Computed values

- TiMnH [Pmma, orthorhombic]: r2SCAN meta-GGA ΔH_f -0.2 eV atom⁻¹
- Li₃PmTb₂S₆ [C2/m, monoclinic]: r2SCAN meta-GGA ΔH_f -2.1 eV atom⁻¹
- normal spinel ZnFe₂O₄: RPBE ΔH_f -1.2 eV atom⁻¹ [expt.: formation enthalpy = -1179.1 kJ/mol (cubic, 298 K)]
- MgPdCuSi [F4̄3m, cubic]: DFT (PBEsol) ΔH_f -0.4 eV atom⁻¹
- Ca₂ZnN₂ [I4/mmm, tetragonal]: r2SCAN meta-GGA ΔH_f -0.9 eV atom⁻¹ [expt.: formation enthalpy = -378.9 kJ/mol (powder, high-temperature oxide melt drop solution calorimetry)]
- Ba₄Al₃Si₅ [P6̄m2, hexagonal]: r2SCAN meta-GGA ΔH_f -0.5 eV atom⁻¹
- Zr₆Ni₂ON [C2/m, monoclinic]: HSE06 hybrid DFT ΔH_f -1.2 eV atom⁻¹
- zinc-blende CoN: r2SCAN meta-GGA ΔH_f 0.1 eV atom⁻¹